{"compound": "tetragonal CsO2", "space_group": "I4/mmm", "system": "-1.2% biaxial strain in the (001) plane", "expt.": "unstrained CsO2 (I4/mmm): highest zone-centre phonon 1134 cm⁻¹ (powder, 295 K, Raman)", "method": "r2SCAN meta-GGA", "remark": "without LO-TO splitting", "top optical phonon [cm⁻¹]": 1192}